Task: estimate the DFT (r2SCAN) result for trigonal Ta3VCr7Al (P3m1).
Answer: reflectance (λ = 450 nm) 62 %, reflectance (λ = 550 nm) 60 %, reflectance (λ = 633 nm) 59 % and reflectance (λ = 650 nm) 59 %

Task: estimate the r²SCAN+U result for tetragonal Cs2CoF4 (I4/mmm).
Answer: ⟨q_Bader⟩(Cs) 0.91 e, ⟨q_Bader⟩(Co) 1.53 e and ⟨q_Bader⟩(F) -0.83 e

Task: estimate the DFT (r2SCAN) result for monoclinic CsAg3S2 (C2/m).
Answer: highest longitudinal-optic (LO) polar mode frequency 266 cm^-1

Task: estimate the hybrid DFT (HSE06) result for orthorhombic YBO3 (Cmcm).
Answer: elastic modulus E at the HSE06 level 258 GPa, modulus of rigidity 102.7 GPa and bulk modulus of elasticity 175 GPa
Experiment gives YBO3 (monoclinic pseudo-vaterite, C2/c) a bulk modulus of 164 GPa (high-pressure powder XRD).

Q: What does hybrid DFT (HSE06) give for a Sb-site vacancy in monoclinic RhSbAs (P21/c)?
A: The (-/0) CTL above the VBM is 0.39 eV and the (-/0) CTL below the CBM is 0.20 eV.

Q: What does DFT (r2SCAN) give for cubic CsBaRhH6 (F-43m)?
A: The density of states effective mass for electrons is 2.9 mₑ, the effective conduction band density of states (300 K) is 1.3e+20 cm^-3, the gap to the next-higher conduction band is 1.34 eV, the effective mass of holes is 31 mₑ, the valence-band density-of-states effective mass is 43 mₑ and the Nv at 300 K is 7.1e+21 cm^-3.

Q: What does hybrid DFT (HSE06) give for Cs2Cu2MgBr6 (C2/m)?
A: The theoretical minimum direct band gap is 2.78 eV and the theoretical band gap with SOC is 2.77 eV.

Q: What does DFT (r2SCAN) give for orthorhombic Zr4PdN2 (Cmcm)?
A: The ⟨q_Bader⟩(Zr) is 1.53 e, the ⟨q_Bader⟩(Pd) is -2.15 e and the ⟨q_Bader⟩(N) is -1.97 e.